FrCmTe4 (space group P4/nbm) / HSE06 / computed band-gap energy: 0.8 eV
FeCo2Ni (space group I-4m2) / r²SCAN / L*: 83 / a* coordinate in CIELAB color space: 2 / CIE 1976 b* coordinate: 3 / chroma (C*_ab): 4
Rb3Ag2Cl5 (space group Immm) / r2SCAN+rVV10 / energy offset between the first and second valence bands: 0.01 eV
SrCaSn2 (space group Pmc21) / r²SCAN / unscreened Drude plasma energy: 2.05 eV / lowest of the three principal unscreened plasma energies: 1.58 eV / energy of the lowest-lying plasmon: 11.65 eV / absorptance averaged over the solar spectrum in the opaque limit: 58 % / visible transmittance T_vis at a film thickness of 10 nm: 22 % / width of the hyperbolic region: 0.00 eV
CdSiAs2 (110) [I-42d]/CdGeAs2 (110) [I-42d], lattice match 3 / r2SCAN+rVV10 (remark: this method missed its lab check) / valence band step from CdGeAs2 to CdSiAs2: -0.27 eV / conduction band step from CdGeAs2 to CdSiAs2: 0.72 eV
NbNi6Zn (space group P4/mmm) / r²SCAN / width of the hyperbolic region: 0.00 eV / average interband ε₂ between 800 and 2500 nm: 51
KTl2PbCl5 (space group Cmc21) / r2SCAN+rVV10 / main component V_zz of the EFG tensor at K: -2.43 ×10²¹ V/m² / (V_xx − V_yy)/V_zz at the K site: 0.88 / magnitude of the K quadrupole coupling constant: 3.55 MHz / highest zero-field quadrupole resonance frequency of the K nuclei: 1.99 MHz / main component V_zz of the EFG tensor at Pb: 5.37 ×10²¹ V/m² / (V_xx − V_yy)/V_zz at the Pb site: 0.52
TaN (11-20) [P-62m]/Na (100) [Im-3m] / r2SCAN+rVV10 / minimum interfacial distance: 2.37 Å
Cd4As2Br3 (space group Pa-3), lattice parameters and atomic positions from r2SCAN+rVV10 / r2SCAN+rVV10 with independent particles and HSE06's gap, where absorption reaches 1 per μm / computed optical gap E_opt: 2.19 eV
Nb4Au (space group I4/m) / PET-OMAD-S (machine-learned potential) / Hill shear modulus: 48.23 GPa / Young's modulus (Voigt–Reuss–Hill average): 131.9 GPa / second-order elastic constant C11: 233.6 GPa / second-order elastic constant C12: 120.2 GPa / second-order elastic constant C13: 146.6 GPa / second-order elastic constant C33: 202.8 GPa
Gd3Ni2Hg2 (space group Cmmm) / r²SCAN / volume per atom: 22 A^3/atom
wurtzite-stannite Cu2MgSiSe4, substitutional chromium on the magnesium site / HSE06 / no-phonon line energy for hole trapping by the defect in charge state -1: 1.34 eV / d_FC (hole capture, initial charge state -1): 0.17 eV / ⟨ħω⟩ (h⁺ capture, initial q = -1): 33 meV / lower-bound estimate of the Huang–Rhys parameter S for hole trapping in charge state -1: 5.1 / classical nonradiative hole-trapping barrier (defect charge -1 before capture): 2.06 eV / emission maximum assuming radiative hole capture by a center of charge -1: 1.17 eV
CsInO2 (space group R-3m) / HSE06 / computed band-gap energy: 3.6 eV
MnAu3Zn4 (space group I4/mmm) / r2SCAN + SOC / magnetic anisotropy constant K: -0.43 MJ/m³ / E_MCA: -0.33 meV per magnetic atom / spin magnetisation: 0.39 T
LaPtInGa2 (space group P4/nmm) / r²SCAN / lattice parameter a: 4.438 Å / unit-cell parameter c: 10.94 Å / density ρ: 9.064 g/cm3 / mean nearest-neighbour (NN) spacing: 2.717 Å / min. internuclear distance: 2.429 Å
Y4AuAl12 (space group Im-3m), (111) surface plane, Au termination above 3 Al / r²SCAN / work function Φ: 4.4 eV
NaCaP (space group P-62m) / r²SCAN / volume per atom: 23 A^3/atom
CsNbS4 (space group C2/c) / r2SCAN+rVV10 / effective mass of holes in the c direction: 0.97 m0 / m_h* along a: 30 m0
TiTaCu5Pt (space group Pmm2), -2.4% (001) biaxial strain / PET-MAD-S 1.6 (machine-learned potential) / volume per atom: 13 A^3/atom
FeRhIr2 (space group I4/mmm) / r²SCAN / optical dielectric constant (real part, 633 nm): -12 / imaginary part of the dielectric function at 633 nm: 43
Co2P2O7 (space group P-1) / r2SCAN+U / antiferromagnetic-to-paramagnetic transition temperature: 8.0 K / mean-field transition temperature T_MF: 11 K / θ_CW: -10 K / bandwidth of spin-wave excitations: 2.0 meV / speed of the fastest magnons: 1.1 km s⁻¹ / minimum spin-wave velocity: 0.45 km s⁻¹
LaAgIn4Ga2 (space group P4/mmm) / PBEsol / computed band-gap energy: 0.0 eV
LaPtGe (space group I41md) / PBEsol + SOC / intraband plasma frequency Ω_p: 2.9 eV / Fermi velocity v_F (rms): 0.35 ×10⁶ m/s / total DOS at the Fermi level (both spins): 0.59 per eV per atom / electron–phonon mass-enhancement parameter λ: 0.86 / transport electron-phonon coupling constant: 0.95 / phonon energy at which the cumulative transport electron-phonon coupling reaches half its total: 8.0 meV [measured: electron–phonon coupling constant 0.67 (tetragonal LaPtSi-type, ordered ternary variant of alpha-ThSi2, by McMillan's formula, specific heat and Tc)]
Nb3AlB4 (space group Pmmm) / r²SCAN / reflectance (λ = 450 nm): 55 % / reflectance (λ = 550 nm): 51 % / reflectance (λ = 633 nm): 52 % / reflectance (λ = 650 nm): 53 %